crystal  space group  system  method  result  experiment
tetragonal Au$_3$RhTiHf  No. 99  superlattice with 2/2 periodicity  DFT-r2SCAN  volume per atom 17.0 Å³/atom  -
ErPtIn  P-62m  -  DFT-r2SCAN  modulus of rigidity (G) 36.3 GPa; Young's modulus 98.6 GPa; Poisson ratio 0.36; crystallographic density D$_x$ 12.5 g/cm^3; bulk modulus under hydrostatic loading 113 GPa; universal anisotropy index A^U 0.75  -
tetragonal Al$_2$VHf  No. 123  -  DFT-r2SCAN  DOS at E$_F$ with SOC 0.44 per eV per atom; cohesive energy with SOC 4.79 eV per atom  -
monoclinic diselenium pentoxide  No. 14  arsenic-for-selenium substitution  the study of a defect (r²SCAN+rVV10, against HSE06's band edges, with one trapped carrier's self-interaction removed)  dopant formation energy at mid-gap -0.16 eV  -
Fe5Sn  Cmmm  -  DFT-PBEsol  longitudinal sound velocity v$_l$ (polycrystalline) 5.215 km s⁻¹; transverse acoustic velocity v$_T$ in polycrystalline form 2.649 km s⁻¹; θ$_D$^el 381.8 K  -
monoclinic CrBi$_3$Se$_6$  No. 11  -  r²SCAN+rVV10  effective mass of electrons at an angle of 8° to the crystallographic a axis 0.40 m0; electron effective mass m$_e$* along the b direction 0.66 m0; effective mass of electrons at an angle of 8° to the normal of the ab plane 2.7 m0  -
orthorhombic In$_4$AsP$_3$  No. 38  sulfur-for-phosphorus substitution, 4d site at (0, 0.25, 0.62), at the chemical potential limit giving the lowest defect formation energy  r²SCAN+rVV10 with HSE06 band edges  charge-state +1 formation energy (E$_F$ at the VB maximum) -0.60 eV; charge-state 0 formation energy (E$_F$ at the VB maximum) 0.49 eV  -
orthorhombic Bi$_2$AgLiO$_4$  No. 45  (130) face  r²SCAN+rVV10  surface formation energy 0.73 J/m²  -
orthorhombic Te$_2$SeO$_7$  No. 31  cobalt-for-tellurium substitution  the study of a defect (r²SCAN+rVV10, along one configuration coordinate)  defect emission linewidth (FWHM) at T = 300 K 0.55 eV; Huang–Rhys parameter S of the defect center 16.1  -
orthorhombic VScO$_2$Cl$_2$  No. 25  -  r²SCAN+U+rVV10  Cl 3p electron count per atom (filled states) 5.4; DOS-weighted average of E − E$_{VBM}$ over occupied Cl 3p states -2.95 eV  -
Gd$_3$Si$_5$/diamond (111)  -  -  DFT-r2SCAN  interface energy 2.87 J/m²  -
tetragonal TiHfSi  No. 129  -  N12  frequency of the lowest Γ-point optical mode (negative values denote imaginary frequencies) 113.4 cm⁻¹  -
tetragonal Pt$_3$NbCa$_2$Si$_4$  No. 115  -  DFT-r2SCAN  mean interband ε″ (800–2500 nm) 32  -
rhombohedral TiMo$_2$S$_3$Se$_3$  No. 146  fixed Zr$_2$TiS$_3$Se$_3$ cell  HSEsol  highest spin moment of any atom 1.708 Bohr magnetons  -
stannite-type copper manganese tin selenide  -  300 K  DFT-r2SCAN  frequency at which the normalised accumulated lattice thermal conductivity for 100 nm crystallites reaches 50% 40 cm⁻¹; frequency at which the normalised accumulated lattice thermal conductivity for 100 nm crystallites reaches 90% 92 cm⁻¹  -
vacancy-ordered double perovskite potassium hexachlorotitanate  No. 225  -  r²SCAN+rVV10  volume per atom 25.2 Å³/atom  volume 26.08 Å³/atom (diffraction)
rhombohedral CaBaS$_2$  No. 166  +1.6% (0001) biaxial strain, out-of-plane dimension fixed  DD-r²SCANH  calculated minimum direct band gap 4.359 eV  -
monoclinic PtSrBa$_3$  No. 12  -  r²SCAN+rVV10  EFG tensor eigenvalue V$_{zz}$ for Sr -3.78 ×10²¹ V/m²; electric field gradient asymmetry η at the strontium nucleus 0.01; unsigned quadrupole coupling constant (QCC) of Sr 27.9 MHz; position of the highest-frequency peak in the strontium NQR spectrum 4.65 MHz  -
rhombohedral antimony telluride  No. 166  -  DFT-HSE06  calculated bandgap 0.76 eV  band gap 0.3 eV (rhombohedral)
orthorhombic CoMo$_2$Ti  No. 44  -  optB88-vdW  density of states within about 0.2 eV of the Fermi energy 1.007 states/eV per atom; Fermi-surface average of v$_F$ 2.918 10⁵ m/s; spin polarisation near the Fermi level -6.03 %; highest spin moment of any atom 1.093 Bohr magnetons  -
η-Al$_2$NiTi$_3$N  -  -  DFT-r2SCAN  pressure coefficient of the highest-frequency mode 4.7 cm-1/GPa; Grüneisen parameter of the highest-frequency mode 1.51; minimum mode Grüneisen parameter for frequencies at or above 50 cm-1 0.93; volumetric elastic modulus 176 GPa  -
Be4Si2O7(OH)2  Cmc21  -  vdW-DF2  volume per atom 9.4 Å³/atom  volume 8.94 Å³/atom (diffraction)
orthorhombic dicalcium manganate  No. 64  -  r²SCAN+U and HSE06  static ε$_r$ 21.6  -
TeO3  Pm-3m  no spin  DFT-r2SCAN  volume per atom 13.3 Å³/atom  TeO3 (R-3c): volume 11.35 Å³/atom (diffraction)